Computed values

According to hybrid DFT (HSE06), CuP₃O₉ (space group Cc, monoclinic) has an electronic permittivity of 3.74, a refractive index of 1.93, a birefringence of 0.164, a reflectance below the gap of 0.101 and an electronic polarisability of 17.4 Å³ per formula unit. According to DFT (r2SCAN), wurtzite-stannite Cu₂HgSiSe₄ has an electronic permittivity of 10.5, an ionic permittivity of 4.76, a refractive index of 3.24, a birefringence of 0.127, a reflectance below the gap of 0.279 and an electronic polarisability of 32.7 Å³ per formula unit. According to DFT (r2SCAN), silver(I) tellurite (space group P2₁/c, monoclinic) has an electronic permittivity of 5.26, a lowest optical vibration at Γ of 21 cm⁻¹ and a highest vibration at Γ, with the longitudinal shift of 707 cm⁻¹. As measured, MgCO3 (R-3c) has a refractive index of 1.65 (magnesite, at 589 nm, mean of the principal indices) and a size of the birefringence of 0.191 (magnesite, at 589 nm). According to DFT (r2SCAN), magnesite (MgCO3) (space group R-3c) has an electronic permittivity of 2.66, an ionic permittivity of 3.86, a refractive index of 1.63, a birefringence of 0.177, a reflectance below the gap of 0.058 and an electronic polarisability of 3.95 Å³ per formula unit. According to r2SCAN and r2SCAN+rVV10, SrSnS₂ (space group Cm, monoclinic) (remark: has imaginary modes) has an electronic permittivity of 9.87, a refractive index of 3.14, a birefringence of 0.667, a reflectance below the gap of 0.267, an electronic polarisability of 18.7 Å³ per formula unit and a highest polar longitudinal frequency of 286 cm-1. As measured, SbO2 (phase not stated) has a refractive index of 2 (at 589 nm, 298 K). According to hybrid DFT (HSE06), SbO2 (space group Pnna) has an electronic permittivity of 4.56, a refractive index of 2.14, a birefringence of 0.114, a reflectance below the gap of 0.131 and an electronic polarisability of 5.12 Å³ per formula unit. At the DFT (r2SCAN) level, zinc-blende GeSi (space group F-43m) shows an electronic permittivity of 13.0, an ionic permittivity of 0.01, a refractive index of 3.60, a birefringence of 0.000, a reflectance below the gap of 0.319 and an electronic polarisability of 8.13 Å³ per formula unit. At the DFT (r2SCAN) level, Mg₂AsN₃ (space group Cmc2₁, orthorhombic) shows an electronic permittivity of 4.40, a lowest optical vibration at Γ of 190 cm⁻¹, a highest vibration at Γ, with the longitudinal shift of 915 cm⁻¹ and a mean frequency of the polar vibrations of 474 cm⁻¹. At the DFT (r2SCAN) level, Rb₅SiO₄(OH) (space group C2/m, monoclinic) shows an electronic permittivity of 2.59, an ionic permittivity of 5.72, a refractive index of 1.61, a birefringence of 0.011, a reflectance below the gap of 0.055 and an electronic polarisability of 18.9 Å³ per formula unit. At the hybrid DFT (HSE06) level, ZnGa₂GeN₄ (space group I4̄2m, tetragonal) shows an electronic permittivity of 5.20, a refractive index of 2.28, a birefringence of 0.005, a reflectance below the gap of 0.152 and an electronic polarisability of 12.6 Å³ per formula unit. According to DFT (r2SCAN), Hg₃MoO₄ (space group P2/c, monoclinic) has an electronic permittivity of 6.02. At the DFT (r2SCAN) level, Y₃CuO₆ (space group P1̄, triclinic) shows an electronic permittivity of 5.21, an ionic permittivity of 10.8, a refractive index of 2.28, a birefringence of 0.477, a reflectance below the gap of 0.153 and an electronic polarisability of 17.9 Å³ per formula unit. At the r2SCANh level, Sn₃GeS₄ (space group R3, rhombohedral) shows an electronic permittivity of 8.13, a lowest optical vibration at Γ of 61 cm⁻¹ and a highest vibration at Γ, with the longitudinal shift of 316 cm⁻¹. Measurements on Mg3N2 (Ia-3) find a refractive index of 2.3 (film, at 886 nm, spectroscopic ellipsometry). At the DFT (r2SCAN) level, Mg3N2 (space group P63/mmc) shows an electronic permittivity of 4.94, an ionic permittivity of 8.07, a refractive index of 2.22, a birefringence of 0.146, a reflectance below the gap of 0.144 and an electronic polarisability of 8.48 Å³ per formula unit. At the DFT (r2SCAN) level, TiV2O7 (space group Pa-3) shows an electronic permittivity of 4.86, an ionic permittivity of 39.7, a refractive index of 2.20, a birefringence of 0.000, a reflectance below the gap of 0.141 and an electronic polarisability of 21.1 Å³ per formula unit. According to DFT (r2SCAN), Ba₅Nb₂O₁₀ (space group Cmc2₁, orthorhombic) (remark: has imaginary modes) has an electronic permittivity of 4.06, a refractive index of 2.02, a birefringence of 0.062, a reflectance below the gap of 0.113, an electronic polarisability of 35.1 Å³ per formula unit and a highest polar longitudinal frequency of 790 cm-1. According to DFT (r2SCAN), KNa₂GaO₃ (space group Pnma, orthorhombic) has an electronic permittivity of 2.82, an ionic permittivity of 10.3, a refractive index of 1.68, a birefringence of 0.022, a reflectance below the gap of 0.064 and an electronic polarisability of 9.10 Å³ per formula unit. At the DFT (r2SCAN) level, calcium diamide (space group P2₁/c, monoclinic) shows an electronic permittivity of 2.83, an ionic permittivity of 5.21, a refractive index of 1.68, a birefringence of 0.023, a reflectance below the gap of 0.065 and an electronic polarisability of 6.08 Å³ per formula unit. At the hybrid DFT (HSE06) level, CuMg2GaS4 (space group I-42m) shows an electronic permittivity of 4.85, a refractive index of 2.20, a birefringence of 0.068, a reflectance below the gap of 0.141 and an electronic polarisability of 22.1 Å³ per formula unit. At the hybrid DFT (HSE06) level, SrZnSnF₆ (space group P312, trigonal) shows an electronic permittivity of 2.54, a refractive index of 1.59, a birefringence of 0.013, a reflectance below the gap of 0.052 and an electronic polarisability of 11.8 Å³ per formula unit. At the r2SCAN and r2SCAN+rVV10 level, Mg₂CdSeS₂ (space group Cmc2₁, orthorhombic) shows an electronic permittivity of 4.46, an ionic permittivity of 2.83, a refractive index of 2.11, a birefringence of 0.028, a reflectance below the gap of 0.128 and an electronic polarisability of 18.7 Å³ per formula unit. At the hybrid DFT (HSE06) level, LuAP (lutetium orthoaluminate) shows an electronic permittivity of 3.69, a lowest optical vibration at Γ of 95 cm⁻¹ and a highest vibration at Γ, with the longitudinal shift of 764 cm⁻¹. According to DFT (r2SCAN), zinc carbodiimide (space group R3̄m, rhombohedral) has an electronic permittivity of 4.49, an ionic permittivity of 11.8, a refractive index of 2.12, a birefringence of 0.762, a reflectance below the gap of 0.129 and an electronic polarisability of 5.44 Å³ per formula unit. At the PBEsol+U level, jacobsite (manganous ferrite) (remark: on the crystal relaxed again in that, with a U of 3.5 eV on Fe and 3.9 eV on Mn) shows an electronic permittivity of 6.67. At the r2SCAN and HSE06 level, CsReF₆ (space group R3̄, rhombohedral) shows an electronic permittivity of 2.20, an ionic permittivity of 2.66, a refractive index of 1.48, a birefringence of 0.023, a reflectance below the gap of 0.038 and an electronic polarisability of 9.77 Å³ per formula unit. According to r2SCAN and PBEsol+U, MgScVS₄ (space group Imma, orthorhombic) has an electronic permittivity of 7.41, an ionic permittivity of 7.13, a refractive index of 2.72, a birefringence of 0.087, a reflectance below the gap of 0.214 and an electronic polarisability of 23.3 Å³ per formula unit. According to r2SCAN and HSE06, NaAgZr2F11 (space group P-1) has an electronic permittivity of 2.26, an ionic permittivity of 5.68, a refractive index of 1.50, a birefringence of 0.074, a reflectance below the gap of 0.041 and an electronic polarisability of 15.9 Å³ per formula unit. According to hybrid DFT (HSE06), Nd₅O₄(TeO₃)₂Cl₃ (space group C2/m, monoclinic) has an electronic permittivity of 3.63, a refractive index of 1.90, a birefringence of 0.106, a reflectance below the gap of 0.097 and an electronic polarisability of 41.1 Å³ per formula unit. According to DFT (r2SCAN), BiGa₂Al(BO₃)₄ (space group C2, monoclinic) has an electronic permittivity of 3.63, an ionic permittivity of 9.33, a refractive index of 1.90, a birefringence of 0.098, a reflectance below the gap of 0.097 and an electronic polarisability of 21.3 Å³ per formula unit. At the hybrid DFT (HSE06) level, AuCrSnS3 (space group Cmcm) shows an electronic permittivity of 12.1, a refractive index of 3.48, a birefringence of 0.172, a reflectance below the gap of 0.306 and an electronic polarisability of 23.4 Å³ per formula unit. According to DFT (r2SCAN), Li₂Mg₃Ge₂Te₆ (space group R3̄m, rhombohedral) has an electronic permittivity of 11.49. At the r2SCAN and r2SCAN+rVV10 level, KNiPS4 (space group P42/mnm) shows an electronic permittivity of 4.20, an ionic permittivity of 1.52, a refractive index of 2.05, a birefringence of 0.334, a reflectance below the gap of 0.119 and an electronic polarisability of 22.1 Å³ per formula unit.